Simulation summary

1. ZnAl2GeN4 (#31): r2SCANh static relative permittivity 9
2. rhombohedral LaGaO3 (#167): r2SCANh static relative permittivity 29; vs experiment: LaGaO3 (Pnma): static permittivity = 25 (single crystal)